{"compound": "SbTeCl", "space_group": "C2/m, no. 12", "method": "rVV10", "min. optical phonon freq. at Γ (imag. as negative) [1/cm]": 40.33}
{"compound": "β-ZrNBr", "system": "at 600 K", "method": "r2SCAN+rVV10", "phonon thermal conductivity along the a axis [W m⁻¹ K⁻¹]": 9.1, "LTC along the b-axis [W m⁻¹ K⁻¹]": 9.1, "lattice thermal conductivity along the c axis [W m⁻¹ K⁻¹]": 0.89}
{"compound": "Pd5Mn3(001)", "space_group": "Cmmm, no. 65", "system": "Mn2Pd2 termination above MnPd3", "method": "r2SCAN", "workfunction [eV]": 4.39}
{"compound": "chalcopyrite GaAgSe2", "method": "vdW-DF2", "unit-cell edge length a [angstrom]": 6.266, "c-axis lattice parameter [angstrom]": 11.538, "measured": "a = 5.988, c = 10.88 Å"}